| Compound | Space group | System | Functional | Remark | Result | measured |
|---|---|---|---|---|---|---|
| trigonal Pt2 Re2 Se5 Te3 | P3m1 | - | rev-vdW-DF2 | - | cell volume per atom 22.6 Å3/atom | - |
| monoclinic Au1 Ga2 Mg2 | C2/m | - | r²SCAN | - | CIE 1976 lightness 86; CIELAB a* (+ red, − green) -1; b* -3; colour coordinate C* (CIELAB) 3 | - |
| monoclinic Au1 Cu1 Ni6 | P2/m | periodic 1/1 multilayer | PBEsol | - | E_form 0.09 eV per atom | - |
| trigonal Al1 Fe1 H6 Li1 | P312 | - | r²SCAN | - | calculated E_gap 1.68 eV | - |
| monoclinic S6 Sb3 Sc1 | P21/m | - | r²SCAN+rVV10 | - | electron effective mass in a direction tilted 15 degrees from the c axis 0.40 m₀; b-axis electron effective mass 0.68 m₀; effective electron mass at 15° to the a* axis 2.2 m₀ | - |
| black ZnP2 | - | H_i | r²SCAN with HSE06 band edges | - | transition level ε(+1/-1) measured from the VBM 0.88 eV; transition level ε(+1/-1) measured down from the CBM 0.57 eV | - |
| tetragonal Ba1 Sn4 | I4/mmm | - | r²SCAN | - | cell volume per atom 32.6 Å3/atom | - |
| alpha-SnSe | - | - | vdW-DF3-opt2 | - | magnetization M 0.00 μB/atom | - |
| monoclinic Al2 Co1 Ni1 | Cm | - | r²SCAN | - | mean bond length between the Co site and its 13 nearest neighbours 2.603 Å | - |
| ZrSn3S6Se2 | R-3m | - | PBEsol | - | effective mass of electrons 0.44 m₀ | - |
| tetragonal Ca1 La1 Ru2 Sn2 | P4mm | - | HSE06 | - | lowest q = 0 optical phonon frequency ν_opt (minus sign if imaginary) 84.73 cm^-1 | - |
| orthorhombic Fe2 O5 Sr3 | Immm | - | r²SCAN+U | - | E_form -2.46 eV per atom | - |
| rhombohedral Hf3 Nb3 Sn2 | R32 | periodic 1/1 multilayer | PET-OMat-S (machine-learned potential) | - | cell volume per atom 20.3 Å3/atom | - |
| tetragonal Pb1 Ta3 | P4/mmm | - | HISS | - | calculated E_gap 0.00 eV | Pb1 Ta3 (Pm-3n): band gap 0 eV (a metal, no gap) |
| hexagonal Ge1 Ti1 | P63/mmc | - | MACE-MPA-0 (machine-learned potential) | - | lowest q = 0 optical phonon frequency ν_opt (minus sign if imaginary) 85.09 cm^-1 | - |
| monoclinic Br4 Tl1 V1 | C2/m | - | HSE06 | - | largest sphere-integrated V moment magnitude 1.86 μB | - |
| rhombohedral Al5 As2 P3 | R3m | - | LDA | - | harmonic mean of the directional hole effective masses 0.295 m₀ | - |
| TiTeOx glass (Ti:Te = 35:65) | - | - | r²SCAN+rVV10 | a learned potential made the glass | mass density ρm 5.00 g/cc | - |
| orthorhombic Hg1 Te4 Zn3 | Pmn21 | Ga_Hg, 1/4 substitution | r²SCAN+SOC | - | calculated maximum bandgap in the neighbourhood of the Fermi energy 0.715 eV; calculated gap between the highest occupied and lowest unoccupied levels 0.000 eV | - |
| monolayer GeS on NbC(100) | - | - | r²SCAN+rVV10 | - | unrelaxed interfacial cleavage energy 0.866 J/m2; sheet-to-surface distance 2.85 Å; contact work function 3.71 eV; vacuum level change (sheet-covered minus bare surface) 0.0658 eV | - |
| Au/diamond (110) interface | - | - | r²SCAN | - | interface energy per unit area 5.01 J/m2 | - |
| tetragonal Nb8 Pd1 Sb4 Si2 | I-42m | - | r²SCAN | metallic, and in good metals electrons carry most of the heat | B/G ratio 2.03; longitudinal wave velocity 5.60 km/s; transverse acoustic velocity 3.06 km/s; average speed of sound 3.41 km/s; Debye temperature θD 385 K; minimum lattice contribution to the thermal conductivity 0.94 W m-1 K-1 | - |
| rhombohedral La1 Li1 Te2 | R-3m | - | SevenNet-l3i5 (machine-learned potential) | - | G_Hill 7.81 GPa; Hill-averaged Young's modulus 21.47 GPa; c11 49.13 GPa; c12 23.71 GPa; c13 18.48 GPa; c33 40.79 GPa | - |
| tetragonal Fe2 Mn1 Si1 | P4/mmm | moments aligned in the same direction | PBEsol | - | cell volume per atom 10.5 Å3/atom | Fe2 Mn1 Si1 (Fm-3m): volume 10.92 Å³/atom (diffraction) |